Experimental results

K3Cu2F7 (Sr3Ti2O7 type, I4/mmm, Z = 2, single crystal, X-ray diffraction) was studied experimentally, and its volume of the conventional unit cell equals 354 Å³.
As measured, H7C6IO3 (P21, Z = 2, 298 K, diffraction) is found to have a volume of the conventional unit cell of 387 Å³.